- Y2Ag2SeS3 (space group Cm): r²SCAN refractive indices for light polarised (at θ = 3° from z and φ = 0° from x) 2.597, refractive indices for light polarised (along b) 2.706, refractive indices for light polarised (at θ = 87° from z and φ = 180° from x) 2.731
- Ba2GeO2S2 (space group P21/m, no. 11): r²SCAN energy above hull 16 meV/atom, cohesive energy 5.00 eV/atom, density 4.66 g/cm³
- Cs4Rb2BiAs (space group P-6m2, no. 187): HSE06 calculated band gap 0.39 eV
- KRaCl3 (space group R-3, no. 148): r2SCAN+rVV10 energy above hull 111 meV/atom, cohesive energy 3.89 eV/atom, density 3.33 g/cm³, formation energy with spin-orbit coupling -2.585 eV/atom
- Ga2Sn (space group I4/mmm, no. 139): r²SCAN unscreened plasma energy of free electrons 11.39 eV, least unscreened plasma energy over polarisations 10.14 eV, lowest plasmon 13.50 eV, plasmonic quality −ε1/ε2 at 633 nm 2.5, sunlight absorbed by an opaque piece 9 %, daylight through a 10 nm film 9 %
- monolayer PtSe2 on Ag(100): r2SCAN+rVV10 unrelaxed work of separation 0.902 J/m², spacing 2.517 Å, work function of the contact 4.349 eV
- monoclinic Rb2KScF6: r²SCAN quadrupole coupling size (K) 0.423 MHz, highest NQR line (K) 0.214 MHz, field gradient Vzz (Sc) 0.187 ×10²¹ V/m², field gradient's asymmetry (Sc) 0.57, quadrupole coupling size (Sc) 0.994 MHz, highest NQR line (Sc) 0.206 MHz
- Al0.49Si0.28Hf0.23O1.75 glass: r2SCAN+rVV10 (remark: a learned potential made the glass) density 4.48 g/cm³
- BaZrN2 (space group P4/nmm, no. 129), at 8 GPa: r²SCAN lattice constant a 4.101 Å, lattice constant c 8.138 Å, density 6.227 g/cm³, mean distance to the nearest neighbour 2.184 Å, shortest distance from N to its first shell of neighbours 1.969 Å, longest distance from N to its first shell of neighbours 2.175 Å; vs measured: BaZrN2 (P4/nmm) at ambient pressure: a = 4.161, c = 8.392 Å (powder, diffraction)
- KPrS2 (space group R-3m, no. 166), evaluated at temperature T = 600 K: r2SCAN+rVV10 median free path (heat carriers) 10 nm, median speed (heat carriers) 2.3 km/s, median lifetime (heat carriers) 4.4 ps
- BaCu3O4 (space group Cmmm, no. 65): HSE06 sizes of the largest moments within atomic spheres (Cu) 0.69 μB
- ZrIrGa (space group P-62m, no. 189): r²SCAN electrons per atom (filled shells, Ga 4p) 2.3, band centre from the Fermi level (filled shells, Ga 4p) -3.26 eV
- TaFe4Zn (space group F-43m, no. 216): r²SCAN nearest neighbours (Fe–Fe) 2.37 Å, nearest neighbours (Fe–Zn) 2.79 Å, nearest neighbours (Ta–Fe) 2.79 Å
- Ca3La4O9 (space group R3), holes: r2SCAN + spin-orbit coupling Seebeck coefficient at 900 K (doping 1e+18 per cm³) 804 μV/K, Seebeck coefficient at 900 K (doping 1e+19 per cm³) 606 μV/K, Seebeck coefficient at 900 K (doping 1e+20 per cm³) 408 μV/K, Seebeck coefficient at 900 K (doping 1e+21 per cm³) 210 μV/K
- ScMo2O6 (space group P42/mnm, no. 136), spin-restricted: r²SCAN formation energy -2.52 eV per atom
- Co2(OH)3Cl (space group C2/m, no. 12): r2SCAN+U effective density of valence states at 300 K 4.4e+19 per cm³, distance to the next valence band of its spin 0.30 eV, distance to the valence top of the other spin 0.40 eV
- MgTaCo4 (space group F-43m, no. 216): r²SCAN states at the Fermi level per eV per atom of its element (Ta 5d) 0.54, states at the Fermi level per eV per atom of its element (Co 3d) 1.21
- Ca3Ir2Ge3 (space group Cmcm, no. 63): r²SCAN plasma frequency 3.01 eV, rms Fermi velocity 3.79 ×10⁵ m/s, resistivity times mean free path 22.5 ×10⁻¹⁶ Ω m², lowest plasma frequency 1.53 eV, highest plasma frequency 4.27 eV, resistivity times mean free path along best axis 11.9 ×10⁻¹⁶ Ω m²
- CoIn8 (space group P31m, no. 157), V_In (q = 0) defect (next to 9 In), In-rich limit, 27-atom supercell: HSE06 (remark: doubtful: it includes the strain energy of another functional's geometry) formation energy 1.01 eV
- La3Pd4Cu2 (space group C2/m, no. 12): r²SCAN electrons per atom (filled shells, La 5d) 2.0, band centre from the Fermi level (filled shells, La 5d) -2.55 eV, electrons per atom (filled shells, La 4f) 0.2, band centre from the Fermi level (filled shells, La 4f) -2.27 eV, electrons per atom (filled shells, Pd 4d) 9.3, band centre from the Fermi level (filled shells, Pd 4d) -3.09 eV
- PtSe (space group P42/mmc, no. 131), electron transport: HSE06 + spin-orbit coupling Seebeck coefficient at 900 K (doping 1e+18 per cm³) -571 μV/K, Seebeck coefficient at 900 K (doping 1e+19 per cm³) -438 μV/K, Seebeck coefficient at 900 K (doping 1e+20 per cm³) -252 μV/K, Seebeck coefficient at 900 K (doping 1e+21 per cm³) -110 μV/K
- Mo3VSeTe7 (space group P3m1, no. 156), v_Mo (q = 0) defect (site 2 of 3), 36-site supercell: r2SCAN+rVV10 (remark: doubtful: the moment doesn't fit the electron count, so bands are partly filled on this k-mesh) net spin moment of the cell 6.886 μB, largest spin moment on one atom 1.206 μB
- Sc3Pd2Au3 (space group P-62m): r²SCAN (remark: metallic, and in good metals electrons carry most of the heat) bulk over shear modulus 2.81, longitudinal sound speed 4.07 km/s, transverse sound speed 2.00 km/s, mean sound speed 2.25 km/s, Debye temperature 253 K, minimum lattice thermal conductivity 0.65 W/(m K)
- SrNi5P2 (space group Immm, no. 71), (121) facet: r²SCAN work function 3.72 eV